Simulation summary

GW (G0W0@r2SCAN) run on Mo2SeS3 (P3m1) finished: calculated electronic band gap = 1.1 eV [experimental value: Mo2SeS3 (alloy, P63/mmc): optical gap = 1.79 eV (1 layer, photoluminescence)]
r2SCAN+rVV10 with dielectric-dependent hybrid r2SCAN band edges run on I-42d ZnSnAs2(110) on I-42d CdGeAs2(110) (remark: not checked against measurements) finished: hole barrier from ZnSnAs2 into CdGeAs2 = 0.06 eV, electron barrier from CdGeAs2 into ZnSnAs2 = 0.23 eV